Calculated properties

In experiments on K3AuSe2 (R-3c), the volume is 34.49 Å³/atom (diffraction). Within r2SCAN meta-GGA, K3AuSe2 [R-3c] is found to have a cell volume per atom of 34.9 Å³/atom.
Rb2CdIn4As [P4mm] was studied in r²SCAN+rVV10, where its cell volume per atom equals 30.2 Å³/atom.
AlB2-type NbB2 [P6/mmm] (biaxially strained by +1% in the (11-20) plane) was studied in CHGNet 0.3.0 (machine-learned potential), where its cell volume per atom equals 9.5 Å³/atom.
Within DFT (PBE), B1 SrTe is found to have a cell volume per atom of 38.0 Å³/atom.